At the r2SCAN + SOC level, Fr2Mg2Po3 [C2/m] shows a valence spin splitting of 0.00 meV, a valence spin splitting coefficient α of 0.00 eV Å, a conduction spin splitting of 0.00 meV and a conduction spin splitting coefficient α of 0.00 eV Å. At the HSE06 level, Cd3Hg2Se5 [No. 119] shows a theoretical band gap of 0.71 eV. At the r2SCAN level, LaScAgGa [F-43m] shows a states at the Fermi level of 0.75 per eV per atom. According to r2SCAN+SOC, C2TiZr2(0 1 0) surface [No. 12] (4.7-Å-thick slab) has a density of states within about 0.2 eV of the Fermi level of 0.688 states/eV per atom. At the r2SCAN level, Co4InSn6 [No. 121] shows a states at the Fermi level per eV per atom of its element (Co 3d) of 0.78, a states at the Fermi level per eV per atom of its element (In 5s) of 0.19, a states at the Fermi level per eV per atom of its element (In 5p) of 0.23, a states at the Fermi level per eV per atom of its element (Sn 5s) of 0.037 and a states at the Fermi level per eV per atom of its element (Sn 5p) of 0.18. According to r2SCAN+rVV10, Na2Sn(OH)6 [R-3] has a layer ionisation energy of 6.30 eV, a layer electron affinity of 1.56 eV, a layer thickness between outermost nuclei of 3.70 Å, a layer strain when freed of -0.9 %, a layer spacing in the crystal of 4.64 Å and a shortest contact between layers of 2.13 Å. According to r2SCAN+U, NiP3O9 [Pccn] has a field gradient Vzz (Ni) of -6.46 ×10²¹ V/m², a field gradient's asymmetry (Ni) of 0.41, a quadrupole coupling size (Ni) of 25.3 MHz and a highest NQR line (Ni) of 13.0 MHz. According to PBE0, C15 Ir2Lu has a lattice constant a of 7.459 Å. Experimentally, it has a = 7.453 Å (diffraction). At the r2SCAN+rVV10 level, AlK2NaP2 [No. 72] shows an energy above hull of 0.0 meV/atom, a cohesive energy of 3.01 eV/atom and a density of 2.13 g/cm³. In experiments on AlK2NaP2 (phase not stated), the density is 2.1 g/cm³ (orthorhombic, X-ray density). According to r2SCAN+rVV10, Au(O2)F4 [P-1] has an energy above hull of 10 meV/atom, a cohesive energy of 2.65 eV/atom, a density of 5.07 g/cm³ and a formation energy with spin-orbit coupling of -0.803 eV/atom. According to PET-OMat-S+D3(BJ) (machine-learned potential), Br3CdCl3RbSb [No. 1] (remark: doubtful: it relaxed to a cell whose proportions differ from the given one's by over 8%) has a shear modulus (Hill average) of 4.75 GPa, a Young's modulus (Hill average) of 12.06 GPa, a highest zone-centre vibration of the computed cell of 236.5 cm⁻¹, an energy of mixing from RbCdSbCl6 and RbCdSbBr6 in the P312 structure of -2.604 meV/atom, a Poisson's ratio (Hill average) of 0.270 and a longitudinal speed of sound in a polycrystal of 2.020 km/s. At the HSE06 level, a vacancy on the O sublattice (V_O) in ClNbO8Pb2Se2 [No. 4] (site at 0.33 0.51 0.76, multiplicity 2, Wyckoff letter a) (remark: further charges may be stable) shows a transition level above valence band (+2/0) of 2.22 eV and a transition level below conduction band (+2/0) of 1.37 eV. According to r2SCAN + SOC, electrons as charge carriers in scheelite thorium germanate has a Seebeck coefficient at 300 K (doping 1e+18 per cm³) of -441 μV/K, a Seebeck coefficient at 300 K (doping 1e+19 per cm³) of -248 μV/K, a Seebeck coefficient at 300 K (doping 1e+20 per cm³) of -93 μV/K and a Seebeck coefficient at 300 K (doping 1e+21 per cm³) of -79 μV/K. At the r2SCAN level, Mo3W [No. 63] shows an elastic constant (C11) of 511 GPa, an elastic constant (C12) of 173 GPa, an elastic constant (C13) of 172 GPa, an elastic constant (C22) of 460 GPa, an elastic constant (C23) of 223 GPa and an elastic constant (C33) of 457 GPa. According to r2SCAN+rVV10, PtS8Sn2Ti [No. 8] (pressurized to 1 GPa) has a longest distance from Pt to its first shell of neighbours of 2.396 Å and a change in volume of -3.019 %. According to PBEsol, Ru2AlGa [P4/mmm] has a volume of 13.3 Å³ per atom.